Values from experiment

Measurements on BaFe12O19 (P63/mmc, Z = 2, powder, XRD Rietveld refinement) yield a unit cell volume of 697.4 Å³.

Measurements on KTaO3 (cubic perovskite, Pm-3m, Z = 1, 298 K) yield a unit cell volume of 63.52 Å³.

By experiment, one obtains for Tl2Ba2CuO6 (tetragonal, I4/mmm, 22 atoms per cell) a unit cell volume of 345.4 Å³.

By experiment, one obtains for Co3S4 (Fd-3m, 56 atoms per cell, powder) a unit cell volume of 834.8 Å³.